ZrTaO4 (I4_1md) was studied in r2SCAN, where its energy of formation equals -3.20 eV per atom.

LiOsAs2O6 (R3) was studied in r2SCAN (remark: doubtful: it includes the strain energy of another functional's geometry), where its energy of formation equals -1.26 eV per atom.

CsCr(AsO4)2 (C2/m) was studied in r2SCAN+U, where its energy of formation equals -1.57 eV per atom.

Within r2SCAN, Mn2Fe3Al3 (Immm) is found to have an energy of formation of -0.19 eV per atom.

Ni2MnAl (I4/mmm) was studied in r2SCAN, where its energy of formation equals -0.51 eV per atom. Experimentally, Ni2MnAl (alloy, Pm-3m) has a formation enthalpy of -128 kJ/mol, or -0.3317 eV/atom (high-temperature direct reaction calorimetry).

Sr2Ni4SnSb3 (P-4m2) was studied in r2SCAN, where its energy of formation equals -0.55 eV per atom.

Within r2SCAN, LaPtSnSi (P21/m) is found to have an energy of formation of -1.05 eV per atom.

Ag2ZnNiO4 (C2/c) was studied in r2SCAN, where its energy of formation equals -0.87 eV per atom.